DFT results

HfTiN2 (R-3m) by r2SCAN -> reflectance (λ = 450 nm) 45 %, reflectance (λ = 550 nm) 75 %, reflectance (λ = 633 nm) 85 %, reflectance (λ = 650 nm) 86 %
CaBiO3 (#62) by r2SCAN -> dip position in the reflection spectrum 420 nm, reflectivity at the dip 9 %
Fr2CuF5 (#123), neutral fluorine-site vacancy (V_F) (5-fold site), 32-atom cell, from the pure elements by HSE06 (remark: doubtful: it includes the strain energy of another functional's geometry) -> E_f 1.4 eV
HP1-SiS2 (#14) by MACE-MPA-0+D3(BJ) (machine-learned potential) -> volume per atom 23 Å³ per atom; vs measured: SiS2 (I-42d): volume = 21.34 Å³/atom (diffraction)
K4CaNp3O12 (Im-3m) by r2SCAN -> distance to the convex hull 0.0 meV per atom, cohesion energy 5.55 eV atom⁻¹, mass density 5.87 g cm⁻³, energy of formation including the spin-orbit interaction -2.954 eV atom⁻¹
MgBr2 (#166) by r2SCAN+rVV10 -> m*_DOS (electrons) 0.30 m₀, conduction band effective density of states N_c at 300 K 4e+18 cm^-3, energy difference between the first and second conduction bands 1.34 eV, m_h 1.3 m₀, m*_DOS,h 2.5 m₀, 300 K effective density of valence-band states N_V 1e+20 cm^-3
FePd6AlB (#129) by a learned potential, on a structure that the potential relaxed and DFT didn't -> mean atomic volume of the structure optimised with a machine-learned potential and not with DFT 13.74 Å³ per atom, formation energy from a machine-learning potential on its own relaxed structure without DFT relaxation -0.401 eV atom⁻¹, ML-potential decomposition energy (negative if stable, structure relaxed by the potential and not by DFT) 54 meV per atom
AlInAs2 (112) [zincblende (110)] covered by PrH2 (111) by r2SCAN+rVV10 -> shortest interatomic distance across the interface 1.74 Å, interfacial dipole -1.35 eV
a-(Al2O3)0.55(SiO2)0.45 by r2SCAN+rVV10 (remark: a learned potential made the glass) -> ρ 2.915 g cm⁻³, Young's modulus (Y) 122.381 GPa, mean cation coordination number 4.439, bond length averaged over all bonds 1.767 Å, formation energy -3.111 eV atom⁻¹
Y3AgIn3 (#12) by r2SCAN -> ρ × λ (worst axis) 42.5 ×10⁻¹⁶ Ω m²
Sc2VPd9 (P4/mmm) by r2SCAN -> elastic stiffness C11 231 GPa, elastic stiffness C12 136 GPa, elastic stiffness C13 134 GPa, elastic stiffness C33 233 GPa, elastic stiffness C44 97.3 GPa, elastic stiffness C66 99.5 GPa
elpasolite Rb2NaBiF6, p-type transport by r2SCAN + SOC (remark: The holes are so heavy that they may hop rather than move in bands, which the calculation assumes) -> peak τ-scaled power factor σS²/τ at 300 K 19 ×10¹⁰ W/(m K² s), peak τ-scaled power factor σS²/τ at 600 K 21 ×10¹⁰ W/(m K² s), peak τ-scaled power factor σS²/τ at 900 K 21 ×10¹⁰ W/(m K² s)